DFT results

Crystal & Space group & System & Functional & Remark & Result & observed \\
\hline
Ba3MnNb2O9 & P-3m1 & - & r2SCAN+U and HSE06 & - & ν of the strongest IR band 119 cm-1; intensity of the strongest IR band 5012 km/mol; total infrared intensity 19429 km/mol; ω$_{LO}$,max 791 cm-1 & - \\
a-Al$_{0.42}$Mg$_{0.24}$Hf$_{0.22}$Y$_{0.12}$O$_{1.49}$ & - & - & r2SCAN+rVV10 & a learned potential made the glass; this method failed its lab check; its conductivities tend to be low & Allen-Feldman thermal conductivity at room temperature 1.01 W/mK; thermal diffusivity D at room temperature 0.397 mm²/s & - \\
Pt(111)/WSi$_{2}$N$_{4}$ monolayer contact & - & - & r2SCAN+rVV10 & - & unrelaxed W$_{sep}$ 0.554 J m-2; interlayer distance 3.11 Å; contact work function 5.82 eV; VL shift on addition of the two-dimensional layer -0.951 eV & - \\
amorphous Hf62Si26Y12 oxynitride with 40% N & - & - & r2SCAN & a learned potential made the glass & zero-frequency dielectric constant 17.366 & - \\
MoV$_{2}$Te$_{5}$Se & Cm, #8 & - & r2SCAN+rVV10 & - & formation enthalpy -0.4 eV per atom & - \\
ZnO & P63mc & +1% biaxial strain in the (11-20) plane, other dimensions held & r2SCAN & - & lowest q = 0 optical phonon frequency ν$_{opt}$ (minus sign if imaginary) 30.87 cm-1 & - \\
GaInBa$_{2}$O$_{5}$ & Imma, #74 & - & r2SCAN & - & Ba-projected mean phonon frequency 105 cm-1; In-projected mean phonon frequency 174 cm-1; Ga-projected mean phonon frequency 257 cm-1; O-projected mean phonon frequency 362 cm-1 & - \\
L21 AlZrNi$_{2}$ & - & - & rVV10 & - & unit-cell parameter a 6.154 Å & a = 6.12 Å \\
Pd2NiGe4 & R-3m & - & PBEsol+DMFT & - & maximum long-time d-shell magnetic moment in the paramagnetic phase 0.045 μ_B; largest instantaneous d-shell moment m$_{inst}$ 0.988 μ_B; quasi-particle mass in units of the bare band mass 1.070 & - \\
Zn$_{4}$Ca$_{5}$ & C2/m, #12 & - & r2SCAN & - & absorptive part of the interband relative permittivity at 3 eV 2.9; absorptive part of the interband relative permittivity at 5 eV 2.9 & - \\
Zn$_{3}$MnSc$_{4}$ & P4/mmm, #123 & - & r2SCAN & - & fractional change in magnetic moment per fractional change in volume 0.51; incompressibility K 75.2 GPa & - \\
amorphous Ge21P9Se70 & - & - & r2SCAN+rVV10 & a learned potential made the glass & harmonic phonon specific heat at 100 K 0.221 J g⁻¹ K⁻¹; harmonic phonon specific heat at 150 K 0.269 J g⁻¹ K⁻¹; harmonic phonon specific heat at 200 K 0.294 J g⁻¹ K⁻¹; harmonic phonon specific heat at 250 K 0.309 J g⁻¹ K⁻¹; harmonic phonon specific heat at room temperature 0.317 J g⁻¹ K⁻¹; harmonic phonon specific heat at 400 K 0.327 J g⁻¹ K⁻¹ & - \\
Ag$_{2}$CaO$_{4}$ & I4$_{1}$/a, #88 & point defect $\mathrm{F_{O}}$, μ$_{i}$ fixed by the host's decomposition phases & r2SCAN with HSE06 band edges & further charges may be stable & charge-state +1 formation energy (E$_{F}$ at the VB maximum) -0.43 eV; charge-state -1 formation energy (E$_{F}$ at the VB maximum) 3.75 eV & - \\
Mg2CdO3 & Immm & - & HSE06 & - & calculated minimum direct band gap 2.060 eV & - \\
PtSnHfSe$_{6}$ & R3, #146 & -2.4% biaxial strain parallel to (0001) & PET-OMat-S+D3(BJ) (machine-learned potential) & - & strain energy per atom 10.14 meV atom⁻¹; average in-plane normal stress (+ tensile, − compressive) -2.910 GPa & - \\
In$_{2}$TeSe & P-6m2, #187 & electrons as charge carriers & r2SCAN with spin–orbit coupling & The undoped crystal's own electrons and holes change the coefficient by 10 μV/K or more up to 10¹⁸ per cm³ at 600 K and up to 10¹⁹ at 900 K, and the second set's often at heavier doping and lower temperature too. Those values hang on the gap, and on giving electrons and holes the same relaxation time. r2SCAN usually makes a gap too narrow. HSE06 gives these bands a gap of 0.59 eV & peak relaxation-time-normalized power factor at room temperature 1.2 ×10¹⁰ W/(m K² s); peak relaxation-time-normalized power factor at 600 K 3.1 ×10¹⁰ W/(m K² s); peak relaxation-time-normalized power factor at 900 K 6.5 ×10¹⁰ W/(m K² s) & - \\